Calculated properties

AlPd$_8$ [#139], at 6 GPa | DFT-PBEsol | computed band gap: 0.00 eV
chalcopyrite NaPN$_2$ | DFT-r2SCAN | gap slope with pressure: 14.4 meV/GPa | computed gap slope with log volume: -2.02 eV | computed least direct gap slope with log volume: -3.38 eV | hydrostatic bulk modulus: 141 GPa
Pd$_9$LaBa$_2$ [#166] | DFT-r2SCAN | electrons per atom (filled shells, Pd 4d): 9.4 | band centre from the Fermi level (filled shells, Pd 4d): -2.41 eV
Ba2Ti5O9 [Pmm2] | DFT-HSE06 | computed band gap: 0.37 eV
M-type TaLuO$_4$ | DFT-HSE06 | volume: 11.9 Å³ per atom [experiment: TaLuO4 (P2/c): volume 11.92 Å³/atom (diffraction)]
TiUK$_2$Se$_4$ [#10] | r2SCAN+rVV10 | electron density of states mass: 1.5 m_e | effective density of conduction states at 300 K: 4.6e+19 per cm³ | distance to the next conduction band of its spin: 0.21 eV | distance to the conduction bottom of the other spin: 0.48 eV | hole mass: 1.4 m_e | hole density of states mass: 3.4 m_e
rocksalt BaO | rVV10 | elastic constant C33: 132 GPa | elastic constant C44: 34.7 GPa | elastic constant C66: 34.7 GPa [experiment: C44 34 GPa (single crystal, single-crystal ultrasonics)]
LaCuAuSn2 [I-4m2], on the lattice of LaCuAuGe2 | r2SCAN+SOC | density of states within about 0.2 eV of the Fermi level: 0.253 states/eV per atom
non-crystalline Zn-Si-Sn-In-O (cation ratio Zn:Si:Sn:In = 44:23:22:11) | r2SCAN with HSE06's shift (remark: a learned potential made the glass) | refractive index at 633 nm: 1.912
Sc$_2$NO [#15], (1 1 0) surface, 9.5 Å film | DFT-r2SCAN | density of states within about 0.2 eV of the Fermi level: 0.314 states/eV per atom
Zn$_3$Ag$_2$F$_8$ [#12] | DFT-r2SCAN | highest polar longitudinal frequency: 455 cm-1
NiTaP$_2$ [#62] | DFT-r2SCAN | mean Bader charge (Ta): 1.51 e | mean Bader charge (Ni): 0.11 e | mean Bader charge (P): -0.81 e